PBEsol run on BaCaMnTe3 (Cmcm), As substituting for Te (6-fold site), 1 in 18 (remark: not the ground state) finished: energy of substitution = 0.93 eV
r²SCAN+rVV10 run on rhombohedral SrTeO3 (R-3, no. 148) finished: cell volume per atom = 18.3 Å^3/atom [expt.: SrTeO3 (C2): volume = 17.89 Å³/atom (295 K, diffraction)]
r²SCAN+U run on orthorhombic NiCu2F5 (Cmcm, no. 63), 300 K (remark: metallic, and in good metals electrons carry most of the heat; the lattice part leaves out scattering by electrons, so may be too high) finished: intragranular κ_lat along the a axis (grain size 100 nm) = 2.8 W m-1 K-1, intragrain lattice thermal conductivity along b for a grain size of 100 nm = 1.3 W m-1 K-1, lattice thermal conductivity κ_L of an individual 100 nm crystallite along the c axis = 2.0 W m-1 K-1
r2SCAN run on trigonal SnAlO3 (P-31m, no. 162), 300 K finished: frequency below which phonons contribute 50% of κ_L = 57 cm-1, frequency below which phonons contribute 90% of κ_L = 166 cm-1
PBEsol run on cubic Fe4EuP12 (Im-3, no. 204), Mn substituting for Fe, 1 of 8 replaced finished: electronic DOS in a window of about ±0.4 eV centered on the Fermi energy = 0.676 states/eV per atom, spin polarisation near the Fermi level = 24.55 %, total magnetization of the cell = 14.46 Bohr magnetons, max. atomic spin moment m_s = 6.527 Bohr magnetons
r2SCAN run on orthorhombic V2CuBaO7 (Pnma, no. 62), 300 K finished: frequency below which phonons contribute 50% of κ_L = 57 cm-1, frequency below which phonons contribute 90% of κ_L = 264 cm-1
r²SCAN+U run on rhombohedral WScBa2O6 (R-3m, no. 166) finished: O quadrupolar coupling constant C_Q (absolute value) = 1.43 MHz, highest NQR transition frequency for O = 0.385 MHz
r2SCAN run on hexagonal CuLaSi (10-10) (P63/mmc, no. 194), terminated by a half layer of La, with CuSi beneath finished: perpendicular relaxation of the outermost lanthanum atoms away from the slab's central plane = -0.10 Å